1. DyPd2Sn in Fm-3m: r2SCAN states at the Fermi level per eV per atom of its element (Dy 5d) 0.54, states at the Fermi level per eV per atom of its element (Pd 4d) 0.29, states at the Fermi level per eV per atom of its element (Sn 5s) 0.031, states at the Fermi level per eV per atom of its element (Sn 5p) 0.57
2. Mn$_2$NbV$_3$O$_{12}$ (manganese niobium vanadium oxide) in P1: r²SCAN+U field gradient Vzz (Nb) 7.87 ×10²¹ V/m², field gradient's asymmetry (Nb) 0.24, quadrupole coupling size (Nb) 60.9 MHz, highest NQR line (Nb) 10.1 MHz
3. Li$_2$PbGeSe$_4$ in I$\bar{4}$2m: rev-vdW-DF2 lowest optical phonon at the zone centre (negative if imaginary) 15.87 cm⁻¹
4. Cs$_3$BiF$_8$ (cesium bismuth fluoride) in P6$_3$mc: r2SCAN field gradient Vzz (Cs) -4.88 ×10²¹ V/m², field gradient's asymmetry (Cs) 0.10, quadrupole coupling size (Cs) 0.405 MHz, highest NQR line (Cs) 0.087 MHz, field gradient Vzz (Bi) -5.21 ×10²¹ V/m², field gradient's asymmetry (Bi) 0.00
5. MgZn7O8 in P3m1: r²SCAN with spin–orbit coupling undoped conductivity over relaxation time (a, 900 K) 0.00070 ×10¹⁸ per Ω m s, undoped conductivity over relaxation time (c, 900 K) 0.00068 ×10¹⁸ per Ω m s
6. non-crystalline Pd$_{80}$Si$_{20}$: r2SCAN (remark: a learned potential made the glass) density 10.2 g/cm³
7. NaMnCl3 in R-3: r²SCAN+U mean on site force constant (Na) 34 N/m, mean on site force constant (Mn) 85 N/m, mean on site force constant (Cl) 59 N/m
8. Rb2LiAlF6 in Fm-3m: N12 lowest optical phonon at the zone centre (negative if imaginary) 115.4 cm⁻¹, mean electronic relative permittivity 2.088, long-wavelength refractive index (mean over directions) 1.445, birefringence (extraordinary less ordinary index) 0.000
9. Ag$_4$TiS$_4$ (silver titanium sulfide) in I$\bar{4}$2m: HSE06 electronic permittivity 6.33, refractive index 2.52, birefringence 0.104, reflectance below the gap 0.186, electronic polarisability 29.9 Å³ per formula unit
10. intermetallic LaPtZn in P$\bar{6}$m2: r2SCAN volume 22 Å³/atom
11. MgOs3B4 in Cmcm: r²SCAN with spin–orbit coupling (remark: The undoped crystal's own electrons and holes change the coefficient by 10 μV/K or more up to 10²¹ per cm³ at 300 K, up to 10²¹ at 600 K and up to 10²¹ at 900 K, and the second set's often at heavier doping and lower temperature too. Those values, of which some even have their sign reversed, hang on the overlap, and on giving electrons and holes the same relaxation time. r2SCAN can close a real gap. HSE06 gives these bands no gap) undoped Seebeck coefficient (a, 300 K) -3 μV/K, undoped Seebeck coefficient (a, 600 K) -6 μV/K, undoped Seebeck coefficient (a, 900 K) -9 μV/K, undoped Seebeck coefficient (b, 300 K) 13 μV/K, undoped Seebeck coefficient (b, 600 K) 20 μV/K
12. NiNb$_2$O$_6$ (nickel(II) niobate) in Pbcn: BEEF-vdW volume 12 Å³/atom; vs observed: volume 11.16 Å³/atom (diffraction)
13. Ge/Hg$_{0.4375}$Zn$_{0.4375}$Cd$_{0.125}$S heterojunction, coherently strained to (110)-oriented Ge: HSE06 with spin–orbit coupling hole barrier from the first layer into the second 1.425 eV, computed first layer's gap 0.716 eV, computed second layer's gap 1.630 eV
14. AgCuGa2Te2Se2 in C2, V on Cu's site: r²SCAN+rVV10 with HSE06 band edges (remark: further charges may be stable) unpaired electrons (charge +2) 2, unpaired electrons (charge +1) 3
15. C$_{15}$H$_{10}$N$_4$O$_2$ in P$\bar{1}$: r²SCAN+rVV10 distance to the next valence band 0.15 eV
16. PtNiLaSb2 in P4/nmm: r2SCAN mean Bader basin volume (La) 22.2 Å³, mean Bader basin volume (Ni) 15.4 Å³, mean Bader basin volume (Pt) 22.9 Å³, mean Bader basin volume (Sb) 23.4 Å³
17. intermetallic HfMnNiAl$_5$ in I4mm: r2SCAN Curie temperature 509 K, mean field temperature 637 K, Curie Weiss temperature 637 K, magnon bandwidth 134 meV
18. Cd$_4$OS$_3$ in Pmn2$_1$: r2SCAN bulk over shear modulus 4.16, longitudinal sound speed 4.23 km/s, transverse sound speed 1.80 km/s, mean sound speed 2.04 km/s, Debye temperature 214 K, minimum lattice thermal conductivity 0.54 W/(m K)
19. intermetallic HfTi$_2$V in P4/mmm: r2SCAN states at the Fermi level per eV per atom of its element (Hf 5d) 0.89, states at the Fermi level per eV per atom of its element (Ti 3d) 1.17, states at the Fermi level per eV per atom of its element (V 3d) 0.42
20. Hf$_3$SiO$_8$ in I$\bar{4}$2m, O vacancy, 8i position, fractional coordinates 0.2, 0.2, 0.42: r²SCAN with HSE06 band edges transition level above valence band (+2/0) 3.94 eV, transition level below conduction band (+2/0) 2.38 eV, transition level above valence band (0/-1) 5.53 eV, transition level below conduction band (0/-1) 0.79 eV, transition level above valence band (-1/-2) 5.81 eV, transition level below conduction band (-1/-2) 0.50 eV
21. intermetallic La$_2$Pd$_2$Al in P4/mbm: r2SCAN colour CIELAB (L*) 77, colour CIELAB (a*) 5, colour CIELAB (b*) 5, colour CIELAB (C*) 7
22. PtGeSe in P213, (201) surface: r²SCAN+rVV10 surface energy 1.5 J/m2
23. CaTiGeO$_5$(100) surface in C2/c, terminated by O over O and CaTiGeO, from the bulk band edges: HSE06 surface ionization energy 8.1 eV
24. Pnma IrSi(011) on Ima2 Ca2Ga2O5(010): r²SCAN+rVV10 with HSE06 band edges (remark: this method failed a lab check: a barrier's change between two metals on one substrate) electron barrier 0.671 eV, hole barrier 3.33 eV
25. intermetallic La$_4$RhGa$_{12}$ in Im$\bar{3}$m: r2SCAN interband ε2 (3 eV) 13, interband ε2 (5 eV) 8.8
26. amorphous Zr66Si34: r2SCAN (remark: a learned potential made the glass) harmonic heat capacity (100 K) 0.202 J/(g K), harmonic heat capacity (150 K) 0.265 J/(g K), harmonic heat capacity (200 K) 0.298 J/(g K), harmonic heat capacity (250 K) 0.317 J/(g K), harmonic heat capacity (300 K) 0.328 J/(g K), harmonic heat capacity (400 K) 0.340 J/(g K)
27. intermetallic UNi$_2$Sn in Fm$\bar{3}$m: r2SCAN largest spin moment within a sphere 1.92 μB
28. CsAgNpSe$_3$ (cesium silver neptunium selenide) in Cmcm, Mössbauer signal from 237Np nuclei: r²SCAN+rVV10 isomer shift against NpAl2 (Np) 4 mm/s
29. Cl_i at the HfSi$_2$(010)/Si(001) interface, 0.42×10¹⁴ atoms/cm²: r2SCAN (remark: another sort of site lies lower; the contact is strongly strained; an idealized interface; this method failed its lab check) segregation energy (from the interior of Si) -2.65 eV, segregation energy (from the interior of HfSi2) -1.80 eV
30. CdI2-type hafnium(IV) selenide, uniaxial strain ε = -0.8% along [1$\bar{1}$00]: HSE06+D3 lowest optical phonon at the zone centre (negative if imaginary) 105.0 cm⁻¹
31. Re$_2$MnB$_2$ (rhenium manganese boride) in P$\bar{3}$m1: r2SCAN shear modulus 121 GPa, Young's modulus 310 GPa
32. Mg2Zn2S3Te in P3m1: PET-OMAD-S (machine-learned potential) lowest optical phonon at the zone centre (negative if imaginary) 44.73 cm⁻¹, mean lattice thermal conductivity at 300 K 4.765 W/(m K), lattice thermal conductivity across the c axis at 300 K 5.567 W/(m K), lattice thermal conductivity along the c axis at 300 K 3.163 W/(m K), mean lattice thermal conductivity at 300 K with a single isotope of each element 4.907 W/(m K)